the Hf-Fe compound HfFe5 in F-43m (under biaxial strain of +1% in the (001) plane) was studied in DFT-r2SCAN, where its volume equals 13.5 Å^3/atom.
Within r2SCAN+U, low-temperature 4H-SrMnO3 (at 300 kelvin) is found to have an a-axis phonon thermal conductivity κph of 3.1 W m-1 K-1, a b-direction phonon thermal conductivity kph of 3.3 W m-1 K-1 and a κph ∥ c of 3.5 W m-1 K-1.
the strontium calcium tungsten nitride SrCa2WN4 in Pmn21 (at 600 kelvin) was studied in DFT-r2SCAN, where its 3rd-order/2nd-order force ratio in percent for thermal displacements with classical statistics equals 21, its four-phonon percentage of the total scattering rate of heat-carrying phonons equals 9 and its coherences' conductivity κC as a percentage of total lattice thermal conductivity equals 11.
Within DFT-HSE06, the tantalum platinum sulfide Ta2Pt3S8 in Pbam is found to have a theoretical energy gap of 1.25 eV.
Within HSE03, the iron cobalt germanide Fe2CoGe in P4/mmm (remark: doubtful) is found to have a volume of 12.9 Å^3/atom.
Within r2SCAN with spin–orbit coupling, LiSbAt4 in C2/m is found to have a spin splitting of the valence band of 0.00 meV, a linear-in-k valence-band spin-splitting parameter of 0.00 eV Å, a magnitude of the conduction-band spin splitting of 0.00 meV and a linear spin-splitting coefficient of the conduction band of 0.00 eV Å.
TbVO4 in I41/amd was studied in DFT-r2SCAN (remark: without LO-TO splitting), where its maximum zone-center phonon frequency (no LO-TO splitting) equals 915 1/cm. Experimentally, it has a highest zone-centre phonon of 885 cm⁻¹ (Raman).
the scandium rhodium carbide Sc3RhC4 in Immm was studied in DFT-r2SCAN (remark: metallic, and in good metals electrons carry most of the heat), where its Pugh ratio (K/G) equals 1.58, its longitudinal sound velocity equals 8.28 km s⁻¹, its shear-wave speed cs equals 4.85 km s⁻¹, its average speed of sound equals 5.38 km s⁻¹, its Debye temp. equals 708 K and its minimum lattice thermal conductivity equals 2.0 W m-1 K-1.
Within DFT-r2SCAN, the Pa-Pt-Ga compound PaPtGa in F-43m is found to have a formation enthalpy of -0.81 eV atom⁻¹.
Within DFT-r2SCAN, SrYCuSeS2 in Cmcm is found to have a m*_DOS (electrons) of 0.85 m_0, an effective conduction band density of states (300 K) of 2e+19 per cm³, a ΔE to next CB of 0.39 eV, a valence-band hole effective mass of 1.0 m_0, a density of states effective mass of holes of 1.4 m_0 and an effective DOS Nv (T = 300 K) of 4.2e+19 per cm³.
Within DFT-r2SCAN, Cu2Zn4Al in Cmmm is found to have a g(EF) of 0.20 per eV per atom.
Within DFT-r2SCAN, a (0001) slab of lithium ruthenium aluminum hydride LiRuAlH6 in R3 (remark: may be polar) is found to have a surface energy σ of 0.99 J m⁻².
the Y-Sc-Ir compound YSc3Ir2 in Pmc21 was studied in DFT-r2SCAN, where its number of electrons in occupied 4d states per Y atom equals 2.1, its EF-referenced center of mass of the occupied Y 4d partial DOS equals -2.30 eV, its number of electrons in occupied 3d states per Sc atom equals 1.8, its EF-referenced center of mass of the occupied Sc 3d partial DOS equals -2.14 eV, its number of electrons in occupied 5d states per Ir atom equals 8.2 and its EF-referenced center of mass of the occupied Ir 5d partial DOS equals -2.84 eV.
HfRhAu2 in P4/mmm was studied in DFT-PBEsol, where its incompressibility equals 200 GPa.
amorphous (GeO2)0.61(TiO2)0.39 was studied in r2SCAN+rVV10 (remark: a learned potential made the glass), where its phonon heat capacity Cv(100 K) in the harmonic approximation equals 0.231 J/g·K, its phonon heat capacity Cv(150 K) in the harmonic approximation equals 0.344 J/g·K, its phonon heat capacity Cv(200 K) in the harmonic approximation equals 0.433 J/g·K, its phonon heat capacity Cv(250 K) in the harmonic approximation equals 0.503 J/g·K, its phonon heat capacity Cv(300 K) in the harmonic approximation equals 0.558 J/g·K and its phonon heat capacity Cv(400 K) in the harmonic approximation equals 0.633 J/g·K.
Within r2SCAN+U, the magnesium zinc manganese oxide MgZnMnO4 in Imma is found to have an average vibrational frequency of the magnesium atoms of 370 1/cm, an average vibrational frequency of the zinc atoms of 186 1/cm, an average vibrational frequency of the manganese atoms of 341 1/cm and an average vibrational frequency of the oxygen atoms of 482 1/cm.
the Mg-Hf-Rh compound MgHf3Rh4 in R-3m was studied in DFT-r2SCAN, where its Im ε_inter at ħω = 0.5 eV equals 41, its Im ε_inter at ħω = 0.75 eV equals 25, its Im ε_inter at ħω = 1 eV equals 14, its Im ε_inter at ħω = 1.25 eV equals 12, its Im ε_inter at ħω = 1.5 eV equals 12 and its Im ε_inter at ħω = 2 eV equals 9.6.
Pd4ZnAl3 in R-3m was studied in DFT-r2SCAN, where its Im ε_inter at ħω = 3 eV equals 4.2 and its Im ε_inter at ħω = 5 eV equals 5.3.
the titanium iron germanide Ti2Fe3Ge in R-3m was studied in r2SCAN with spin–orbit coupling, where its spin-only saturation magnetization μ₀M_s equals 0.60 T.
Within r2SCAN+rVV10, the Ba-Au-In-Bi compound Ba2Au3InBi4 in P-4m2 is found to have a N(EF) with SOC of 0.25 per eV per atom.
The (210) surface of NiS in P42/m (no spin) was studied in DFT-r2SCAN, where its surface energy σ equals 0.91 J m⁻².
Within DFT-r2SCAN, the Ba-Pt-Ga compound BaPt2Ga4 in Immm is found to have a Tc using a Morel–Anderson pseudopotential μ* of 0.10 of 0.46 K and a Tc using a Morel–Anderson pseudopotential μ* of 0.16 of 0.00 K.
Within DFT-HSE06, a defect pair of a gallium-for-tin substitution and a gallium-for-tin substitution in α-SnO is found to have an Eb (isolated defects minus complex) for Ga(Sn)^+ + Ga(Sn)^+ -> (Ga(Sn)–Ga(Sn))^2+ of 0.77 eV, an Eb (isolated defects minus complex) for Ga(Sn)^0 + Ga(Sn)^0 -> (Ga(Sn)–Ga(Sn))^0 of 0.58 eV and an Eb (isolated defects minus complex) for Ga(Sn)^- + Ga(Sn)^- -> (Ga(Sn)–Ga(Sn))^2- of -0.18 eV.
S on Zn's site in ZnP2S6 in C2/c was studied in r2SCAN with HSE06 band edges (remark: further charges may be stable), where its (+/0) thermodynamic transition level above the valence band edge equals 0.10 eV, its (+/0) thermodynamic transition level below the conduction band edge equals 2.95 eV, its (0/-) thermodynamic transition level above the valence band edge equals 1.84 eV, its (0/-) thermodynamic transition level below the conduction band edge equals 1.20 eV, its (-/2-) thermodynamic transition level above the valence band edge equals 2.17 eV and its (-/2-) thermodynamic transition level below the conduction band edge equals 0.87 eV.
the Hf-Nb-Ru compound Hf4NbRu5 in P4/mmm was studied in DFT-r2SCAN, where its optical dielectric constant (real part, 633 nm) equals 9.7 and its ε2 at 633 nm equals 25.
Within HSE06 with spin–orbit coupling, electrons in WMoS4 in P-3m1 is found to have a Seebeck coefficient at 900 K and a carrier concentration of 1e+18 cm⁻³ of -707 μV/K, a Seebeck coefficient at 900 K and a carrier concentration of 1e+19 cm⁻³ of -510 μV/K, a Seebeck coefficient at 900 K and a carrier concentration of 1e+20 cm⁻³ of -316 μV/K and a Seebeck coefficient at 900 K and a carrier concentration of 1e+21 cm⁻³ of -142 μV/K.
the potassium sodium copper hydride KNa2CuH4 in I-4 was studied in DFT-r2SCAN, where its electron effective mass equals 0.82 m_0.
Within HSE06+D3(BJ), As3SbSe2Te4 in R3m is found to have a theoretical minimum direct energy gap of 0.335 eV.
Within DFT-HSE06, a magnesium-for-sodium substitution in Na2Ga2GeO6 in C2/m (remark: further charges may be stable) is found to have a (+/0) thermodynamic transition level above the valence band edge of 5.08 eV and a (+/0) thermodynamic transition level below the conduction band edge of 0.07 eV.
A (01-12) slab of La-Y-Ni compound LaY2Ni9 in R-3m (3 Ni termination above Y) was studied in DFT-r2SCAN, where its shift of the outer Ni atoms toward the vacuum, relative to the slab midplane equals -0.22 Å.
A two-dimensional (2D) nanosheet of nickel oxide NiO2 (parallel-stacked bilayer with O directly above non-interfacial O) was studied in rVV10, where its electron affinity χ equals 7.18 eV.
As on Si's site next to a vacancy of O in alpha-quartz SiO2 in P3221 was studied in PBE0 (remark: As_Si–v_O(+3) may not be converged; the host may rearrange around As_Si–v_O(+2); As_Si–v_O(+2) may not be converged; at or just beyond a band edge in HSE06), where its (3+/2+) thermodynamic transition level above the valence band edge equals 0.13 eV and its (3+/2+) thermodynamic transition level below the conduction band edge equals 8.42 eV.